DFT-r2SCAN run on tetragonal La2Rh3CuSi4 [P-4m2] finished: permittivity at 633 nm (ε1) = -4.4, permittivity at 633 nm (ε2) = 12
PBEsol+DMFT at 600 K with a fixed double counting run on ThRhAl [P-62m] finished: magnetic ions' share of the states at the poorer edge of the gap by DMFT, taken as 0 if there is no gap or a wide band sets it = 0.00 %
r2SCAN+rVV10 run on orthorhombic Sn3NbTe5 [Cmcm] finished: net magnetic moment = 0.00 μB per atom
DFT-r2SCAN run on monoclinic Y2Bi2O7 [Cm] finished: electrons per atom (filled shells, Y 4d) = 1.1, band centre from the valence band top (filled shells, Y 4d) = -2.49 eV, electrons per atom (filled shells, Bi 6s) = 1.3, band centre from the valence band top (filled shells, Bi 6s) = -8.45 eV, electrons per atom (filled shells, Bi 6p) = 1.3, band centre from the valence band top (filled shells, Bi 6p) = -3.48 eV
r2SCAN+SOC run on orthorhombic CoNi [Pmmn] finished: magnetic hardness parameter = 0.42, bound on the energy product = 367 kJ/m³, spin magnetisation = 1.42 T [experiment: Co0.5Ni0.5 (alloy, Fm-3m): saturation moment per atom 1.14 μB]
DFT-HSE06 run on rhombohedral Sr2O(CN2) [R-3m], V(O) center (remark: further charges may be stable) finished: transition level above valence band (+2/+1) = 1.77 eV, transition level below conduction band (+2/+1) = 3.14 eV, transition level above valence band (+1/0) = 3.24 eV, transition level below conduction band (+1/0) = 1.67 eV
r2SCAN+rVV10 run on monoclinic Re2PCl13 [P2_1/m] finished: energy above hull = 0.0 meV/atom, cohesive energy = 3.20 eV/atom, density = 3.49 g/cm³, formation energy with spin-orbit coupling = -0.907 eV/atom
DFT-r2SCAN run on orthorhombic Rb2HfH6 [Ama2] finished: electron density of states mass = 1.3 m_e, effective density of conduction states at 300 K = 3.6e+19 per cm³, distance to the next conduction band = 0.25 eV, hole mass = 1.5 m_e, hole density of states mass = 1.6 m_e, effective density of valence states at 300 K = 5e+19 per cm³
r2SCAN, quasi-harmonic to first order run on cubic NiS [Fm-3m] finished: mean linear thermal expansion at 300 K by r2SCAN = 7.9 10⁻⁶/K, mean linear thermal expansion from 300 to 1000 K by r2SCAN = 8.6 10⁻⁶/K, mean Grüneisen parameter at 300 K by r2SCAN = 0.43, thermal pressure coefficient at 300 K by r2SCAN = 0.97 MPa/K [experiment: NiS (R3m): linear thermal expansion coefficient 14.5 10⁻⁶/K (295 K)]
AM05 run on SrBaO4 [C2/m] finished: hole mass (harmonic mean over directions) = 2.960 m_e
DFT-r2SCAN run on bøgvadite (Na2Ba2SrAl4F20) finished: energy above hull = 1 meV/atom, cohesive energy = 5.29 eV/atom, density = 3.99 g/cm³ [experiment: Na2Ba2SrAl4F20 (bøgvadite): density 3.85 g/cm³ (single crystal, specific gravity)]
r2SCAN+rVV10 run on Ba2AgBi [Amm2] finished: net magnetic moment = 0.00 μB per atom